{"compound": "Zr3Ti3CoSe2", "space_group": "P-62m", "method": "PBEsol+DMFT", "electronic specific heat coefficient Cel/T [mJ/(mol K²)]": 16.380}
{"compound": "alpha-quartz germanium oxide (GeO2)", "measured": "volume 13.54 Å³/atom (298 K, diffraction), density 4.2797 g/cm³ (α-quartz type, 299 K, X-ray density), bulk modulus 30.5 GPa (quartz), heat capacity 52.1 J/(mol K) (hexagonal)", "method": "DFT-r2SCAN", "mean atomic volume Vat (T = 300 K) [Å³ per atom]": 13.75, "ρ(300 K) [g/cm3]": 4.21, "static bulk modulus [GPa]": 40, "bulk modulus at 0 K [GPa]": 39, "bulk modulus at 300 K [GPa]": 39, "isobaric heat capacity at 300 K [J/(mol K)]": 52.5}
{"compound": "tetragonal ZrHf4Co", "space_group": "P4/mmm, tetragonal", "method": "PBEsol+DMFT", "electronic specific heat coefficient Cel/T [mJ/(mol K²)]": 16.110}
{"compound": "monoclinic CaVSi2O6", "space_group": "C2/c, monoclinic", "method": "r2SCAN+U", "vibrational entropy at 50 K [J/(mol K)]": 5, "vibrational entropy at 100 K [J/(mol K)]": 29, "vibrational entropy at 200 K [J/(mol K)]": 92, "vibrational entropy at 298 K [J/(mol K)]": 151, "vibrational entropy at 600 K [J/(mol K)]": 288, "vibrational entropy at 1000 K [J/(mol K)]": 405}
{"compound": "monoclinic Cr3FeCo8", "space_group": "Cm, monoclinic", "method": "PBEsol+DMFT", "electronic specific heat coefficient Cel/T [mJ/(mol K²)]": 45.53}
{"compound": "monoclinic KPtCl6", "space_group": "C2/c, monoclinic", "method": "r2SCAN+rVV10", "ΔE_hull [meV atom⁻¹]": 64, "cohesive energy (E_coh) [eV/atom]": 2.88, "D(EF) [per eV per atom]": 0.54, "Sommerfeld constant without mass enhancement [mJ/(mol K²)]": 10.24, "crystal density [g/cm3]": 3.91, "formation energy per atom including spin-orbit coupling [eV/atom]": -1.029}
{"compound": "Na4SrFe3P4O16", "space_group": "P21/c", "method": "a learned potential, harmonic, on a structure that the potential relaxed and DFT didn't", "upper edge divided by lower edge of the lowest-frequency gap in the phonon spectrum computed with a machine-learning force field (1 without a gap)": 1.2, "zero-point energy from a machine-learned potential [meV atom⁻¹]": 79.9, "vibrational entropy at 298 K by a learned potential [J/(mol K)]": 560}
{"compound": "rhombohedral SnP3 (tin triphosphide)", "space_group": "R-3m, rhombohedral", "method": "DFT-r2SCAN", "CV,m at 50 K [J/(mol K)]": 23.2, "CV,m at 100 K [J/(mol K)]": 49.6, "CV,m at 200 K [J/(mol K)]": 77.6, "CV,m at 298 K [J/(mol K)]": 88.4, "CV,m at 600 K [J/(mol K)]": 96.8, "CV,m at 1000 K [J/(mol K)]": 98.8}
{"compound": "orthorhombic Zr3NiIr2InGa2", "space_group": "Amm2, orthorhombic", "method": "DFT-r2SCAN", "ΔE_hull [meV atom⁻¹]": 0.0, "cohesive energy (E_coh) [eV/atom]": 5.71, "D(EF) [per eV per atom]": 0.43, "Sommerfeld constant without mass enhancement [mJ/(mol K²)]": 9.09, "crystal density [g/cm3]": 10.39, "formation energy per atom including spin-orbit coupling [eV/atom]": -0.813}
{"compound": "ScCoAlGa", "space_group": "Cmc21", "method": "PBEsol+DMFT", "electronic specific heat coefficient Cel/T [mJ/(mol K²)]": 8.044}
{"compound": "hexagonal YRh2Zn3", "space_group": "P6/mmm, hexagonal", "method": "PBEsol+DMFT", "electronic specific heat coefficient Cel/T [mJ/(mol K²)]": 7.170}
{"compound": "B2 RhZn(110) surface", "system": "d_slab = 6.3 Å", "method": "PBEsol+DMFT", "electronic specific heat coefficient Cel/T [mJ/(mol K²)]": 4.272}
{"compound": "tetragonal Y5PtCu4", "space_group": "P4/mmm, tetragonal", "method": "DFT-r2SCAN", "ΔE_hull [meV atom⁻¹]": 46, "cohesive energy (E_coh) [eV/atom]": 4.62, "D(EF) [per eV per atom]": 0.59, "Sommerfeld constant without mass enhancement [mJ/(mol K²)]": 14.0, "crystal density [g/cm3]": 7.11, "formation energy per atom including spin-orbit coupling [eV/atom]": -0.428}
{"compound": "tetragonal Sc2Ru5AlB2", "space_group": "P4/mbm, tetragonal", "method": "DFT-r2SCAN", "ΔE_hull [meV atom⁻¹]": 0.0, "cohesive energy (E_coh) [eV/atom]": 6.19, "D(EF) [per eV per atom]": 0.78, "Sommerfeld constant without mass enhancement [mJ/(mol K²)]": 18.4, "crystal density [g/cm3]": 8.19}
{"compound": "hexagonal Ca3NiAl3Sn2", "space_group": "P-62m, hexagonal", "method": "DFT-r2SCAN", "ΔE_hull [meV atom⁻¹]": 131, "cohesive energy (E_coh) [eV/atom]": 3.63, "D(EF) [per eV per atom]": 0.32, "Sommerfeld constant without mass enhancement [mJ/(mol K²)]": 6.84, "crystal density [g/cm3]": 4.13, "formation energy per atom including spin-orbit coupling [eV/atom]": -0.494}
{"compound": "cubic HfAuIn", "space_group": "F-43m, cubic", "method": "PET-OMAD-S (machine-learned potential)", "lowest q = 0 optical phonon frequency ν_opt (minus sign if imaginary) [cm⁻¹]": 139.6, "isotropically averaged linear thermal expansion coefficient (TEC) at 300 K [ppm/K]": 8.820, "Grüneisen constant γ at 300 K": 1.764, "heat capacity Cp at 300 K [J/(mol K)]": 73.53, "entropy at 298.15 K [J/(mol K)]": 120.24}